compound, space group, theory, remark, bulk over shear modulus, longitudinal sound speed [km/s], transverse sound speed [km/s], mean sound speed [km/s], Debye temperature [K], minimum lattice thermal conductivity [W/(m K)], measured
Ir2SiZn, P4/mmm, DFT (r2SCAN), "metallic, and in good metals electrons carry most of the heat", 2.44, 4.97, 2.56, 2.86, 359, 1.0, -
LaPd5Y4, P4/mmm, DFT (r2SCAN), "metallic, and in good metals electrons carry most of the heat", 3.24, 4.09, 1.91, 2.16, 229, 0.56, -
Y3IrAl3SnSi, P-6, DFT (r2SCAN), "metallic, and in good metals electrons carry most of the heat", 1.39, 5.54, 3.36, 3.71, 403, 0.91, -
K2Ni(CO3)2·4H2O, P2_1/c, r2SCAN+U+rVV10, -, 3.01, 4.39, 2.11, 2.37, 330, 1.0, -
SrCo2Ga9, P6/mmm, DFT (r2SCAN), "metallic, and in good metals electrons carry most of the heat", 1.62, 4.86, 2.83, 3.14, 363, 0.88, -
Te, Pm-3m, r2SCAN+rVV10, "metallic, and in good metals electrons carry most of the heat", 6.75, 3.22, 1.13, 1.29, 121, 0.30, "Te (P3121): longitudinal speed of sound 2.61 km/s; Te (P3221): transverse speed of sound 1.41 km/s (polycrystal, 98% dense, ultrasonic pulse-echo); Te (trigonal, P3121): Debye temperature 153 K"
GaSr3Zn2, P4/mmm, DFT (r2SCAN), "metallic, and in good metals electrons carry most of the heat", 1.39, 3.66, 2.22, 2.45, 237, 0.47, -
BLiO2, P2_1/c, DFT (r2SCAN), -, 1.68, 7.03, 4.05, 4.49, 638, 1.9, -
Ba2S2Se2Ti, I4/mmm, r2SCAN+rVV10, -, 1.95, 4.53, 2.50, 2.79, 278, 0.60, -
hcp La, -, DFT (r2SCAN), "metallic, and in good metals electrons carry most of the heat", 1.64, 2.58, 1.50, 1.66, 146, 0.27, "La (dhcp, P63/mmc): Debye temperature 142 K; La (α, P63/mmc): longitudinal speed of sound 2770 m/s, or 2.77 km/s, transverse speed of sound 1540 m/s"
As3Ca2Pd6, P-62m, DFT (r2SCAN), "metallic, and in good metals electrons carry most of the heat", 3.07, 4.47, 2.13, 2.40, 270, 0.69, -
CLi2N2, I4/mmm, DFT (r2SCAN), -, 3.40, 6.92, 3.18, 3.58, 471, 1.4, -
Li3O4Ta, Pmn2_1, DFT (r2SCAN), -, 2.06, 4.61, 2.50, 2.79, 372, 1.1, -
BiGe2Sr2, Cmmm, r2SCAN+rVV10, "metallic, and in good metals electrons carry most of the heat", 2.54, 3.36, 1.71, 1.91, 186, 0.40, -
CaMgP2Pd5, P4/mmm, DFT (r2SCAN), "metallic, and in good metals electrons carry most of the heat", 2.34, 5.27, 2.75, 3.08, 365, 0.95, -
Sc4Pd2In5, P2/m, DFT (r2SCAN), "metallic, and in good metals electrons carry most of the heat", 2.06, 4.36, 2.37, 2.64, 284, 0.66, -
Ag3Al4CuLa2, P-4m2, DFT (r2SCAN), "metallic, and in good metals electrons carry most of the heat", 2.58, 4.54, 2.30, 2.57, 279, 0.67, -
Ba2Cu2F12Fe, P-1, r2SCAN+U, -, 2.26, 4.52, 2.39, 2.67, 335, 0.92, -
Ca2N2Se, P-1, DFT (r2SCAN), -, 1.80, 5.54, 3.13, 3.48, 392, 0.94, -
AuBaGaPt3, P-6m2, DFT (r2SCAN), "metallic, and in good metals electrons carry most of the heat", 3.30, 3.65, 1.70, 1.91, 210, 0.53, -
O7P2PtSr, Imma, DFT (r2SCAN), -, 2.20, 4.80, 2.55, 2.85, 355, 0.96, -
AlCa6Mg5, Immm, DFT (r2SCAN), "metallic, and in good metals electrons carry most of the heat", 1.62, 5.39, 3.14, 3.48, 333, 0.67, -
AgNb2F12, P-1, r2SCAN+rVV10, -, 2.21, 2.83, 1.50, 1.68, 207, 0.56, -
RhAuIn4, P4/mmm, DFT (r2SCAN), "metallic, and in good metals electrons carry most of the heat", 3.27, 3.67, 1.71, 1.93, 204, 0.50, -
Cr3O8Zn3, R-3m, r2SCAN+U, -, 2.67, 7.24, 3.62, 4.06, 554, 1.7, -
AgS4ScTi, Imma, DFT (r2SCAN), -, 3.04, 5.49, 2.62, 2.95, 320, 0.79, -
AgCrSnSe3, Cmcm, DFT (r2SCAN), -, 2.21, 3.47, 1.84, 2.06, 214, 0.48, -
Ba2Cu2F12Rh, P-1, DFT (r2SCAN), -, 2.46, 4.30, 2.21, 2.47, 310, 0.86, -
Cu6PdSn, P-6m2, DFT (r2SCAN), "metallic, and in good metals electrons carry most of the heat", 3.80, 4.57, 2.01, 2.27, 287, 0.86, -
LaCuAl, Pnma, DFT (r2SCAN), "metallic, and in good metals electrons carry most of the heat", 1.69, 4.14, 2.38, 2.65, 286, 0.65, -
TlGeS2, Pnma, r2SCAN+rVV10, -, 1.99, 2.67, 1.46, 1.63, 165, 0.36, -
CoLu3, Pnma, DFT (r2SCAN), "metallic, and in good metals electrons carry most of the heat", 2.49, 2.91, 1.49, 1.66, 174, 0.40, -